DFT results

Formula; Symmetry; Case; Functional; Volume [Å³/atom]; experiment
Au2ZnO2; I4/mmm, No. 139; -; r²SCAN; 20; -
terbium tetraboride; P4/mbm, No. 127; -; optB88-vdW; 10; volume 10.25 Å³/atom (diffraction)
Sc4GaN5; Immm; -; r²SCAN; 11; -
anatase-type zirconium(IV) oxide; -; -; r²SCAN; 14; ZrO2 (P21/c): volume 11.74 Å³/atom (diffraction)
CsRbNaAlH6; F-43m; +0.5% biaxial strain in the (001) plane; SCAN; 15; -
C15H13ClN2O; P21, No. 4; -; r2SCAN+rVV10; 10; -
ordered Cs0.5Rb0.5S; Imm2, No. 44; -; rMS-RPBEl; 45; -
monazite-type neodymium orthoarsenate; -; -; PBE0; 13; -
rutile nickelous fluoride; -; -; r2SCAN+U; 11; volume 11.11 Å³/atom (diffraction)
PbNb5; Cmmm, No. 65; -; HSE06; 19; -
MoNb3Hf2N6; Amm2, No. 38; -; r²SCAN; 11; -
Bi3InAlGa3Sb2; P1, No. 1; -; PET-OMat-S (machine-learned potential); 33; -